DFT results

formula, space group, system, method, result, experimental value
Ba₈IrPtAu₂, "P2/m, monoclinic", "(101̄) slab, 2 Ba termination above 2 Ba and IrPtAu₂", r2SCAN, E_surf 0.37 J/m2, -
SrNiC₂, "Amm2, orthorhombic", -, r2SCAN, Sr-projected mean phonon frequency 137 cm-1; Ni-projected mean phonon frequency 209 cm-1; C-projected mean phonon frequency 605 cm-1, -
FrPbSb, C2/m, -, r2SCAN+rVV10, real part of the dielectric function at 633 nm 13; imaginary part of the dielectric function at 633 nm 6.6, -
CsGeH, "P2₁/m, monoclinic", -, LMBJ, theoretical bandgap 0.93 eV, -
Mg₃MnO₄, "Pmmm, orthorhombic", "(010) biaxial strain, ε = -0.8%", LDA, volume 9.2 A^3/atom, -
Heusler Ru₂VGa, -, spin-orbit: if heavy, r2SCAN with the coupling to phonons, "r2SCAN electronic specific heat coefficient γ, including any spin-orbit correction 1.40 mJ/(mol K²)", -
NbSn₂, "P6₂22, hexagonal", -, r2SCAN, zz component of the Nb electric-field-gradient tensor in its principal axis system -2.04 ×10²¹ V/m²; Nb quadrupolar asymmetry parameter η_Q 0.26; absolute value of eQV_zz/h at the niobium nucleus 15.8 MHz; position of the highest-frequency peak in the niobium NQR spectrum 2.62 MHz; zz component of the Sn electric-field-gradient tensor in its principal axis system -11.1 ×10²¹ V/m²; Sn quadrupolar asymmetry parameter η_Q 0.69, -
ordered chalcopyrite ZnSnP₂, -, -, PET-OMAD-S (machine-learned potential), "Tr(κ_L)/3 at 300 K 36.50 W/(m·K); κ_L (⊥ c, 300 K) 36.17 W/(m·K); κ_ph ∥ c at 300 K 37.14 W/(m·K); average κ_L at 300 K (isotopically pure) 41.92 W/(m·K)", "thermal conductivity 4.2 W/(m K) (polycrystal, 300 K, flash thermal diffusivity)"
Ni₅B₃, "P4/ncc, tetragonal", -, r2SCAN, magnetic moment per atom 0.00 Bohr magnetons per atom, -
YHfNbO6, P-31c, -, SevenNet-0 (machine-learned potential), softest optical mode frequency at q = 0 (negative if unstable) 56.98 cm-1, -
NbTe₄Br, "P1̄, triclinic", -, HSE06, theoretical minimum direct band gap 1.14 eV; D_calc 5.48 g/cc; formation energy with respect to competing phases 22 meV atom⁻¹, -
Ge₂Ta₂O₉, "R3̄c, rhombohedral", "temperature: 300, grain: 20", "Boltzmann equation in PET-MAD, on a structure that the potential relaxed and DFT didn't", "average lattice thermal conductivity at 300 K for a grain size of 20 nm (BTE, machine-learning potential) 2.71 W/(m·K)", -
Sc₄IrAl, "F4̄3m, cubic", -, r2SCAN, formation energy per atom -0.62 eV atom⁻¹, -
Mg₈Ni₃Mn₂O₁₃, "P1, triclinic", -, r2SCAN, shear modulus G 112 GPa; E 277 GPa, -
Rb₂CeAcTe₄, "P2/m, monoclinic", -, r2SCAN+rVV10, electron m* (∥ b) 12 m₀, -
Bi2(SeO3)3, P21/c, -, r2SCAN, "RMS atomic displacement (O, a axis, 298 K) 0.123 Å; rms displacement of O along the b axis at 298 K 0.123 Å; root-mean-square displacement of oxygen along the c axis at 298 K 0.129 Å", -